In experiments on MgAl2O4 (Fd-3m), the shear modulus is 106 GPa (294 K, impulse excitation of vibration), the Young's modulus is 271 GPa (cubic, 293 K, polycrystal average from single-crystal data), the Poisson's ratio is 0.26 (spinel, polycrystal, 293 K), the C11 is 281.3 GPa (293 K, resonant sphere technique) and the C12 is 153.72 GPa (spinel, single crystal, 298 K). We ran LAK on MgAl2O4 spinel (Fd-3m) and found that its aggregate shear modulus is 111 GPa, its isotropic modulus of elasticity E is 282 GPa, its isotropic transverse contraction ratio is 0.268, its stiffness matrix element C11 is 290 GPa, its stiffness matrix element C12 is 159 GPa and its stiffness matrix element C13 is 159 GPa. Experiment gives ZrSi2 (Cmcm) a Young's modulus of 262.82 GPa (293 K) and a Poisson's ratio of 0.22. When C49 zirconium disilicide is calculated with PBE0 (remark: perhaps far from converged in the k-mesh), the aggregate shear modulus is 108 GPa, the isotropic modulus of elasticity E is 258 GPa, the isotropic transverse contraction ratio is 0.191, the stiffness matrix element C11 is 256 GPa, the stiffness matrix element C12 is 83.9 GPa and the stiffness matrix element C13 is 97.7 GPa. When ZnCr2O4 (Fd-3m) is calculated with PBE0, the aggregate shear modulus is 84.3 GPa, the isotropic modulus of elasticity E is 222 GPa, the isotropic transverse contraction ratio is 0.316, the stiffness matrix element C11 is 289 GPa, the stiffness matrix element C12 is 158 GPa and the stiffness matrix element C13 is 158 GPa. When rock-salt YSb (Fm-3m) is calculated with vdW-DF-cx, the aggregate shear modulus is 38.1 GPa, the isotropic modulus of elasticity E is 95.9 GPa, the isotropic transverse contraction ratio is 0.258, the stiffness matrix element C11 is 166 GPa, the stiffness matrix element C12 is 15.9 GPa and the stiffness matrix element C13 is 15.9 GPa.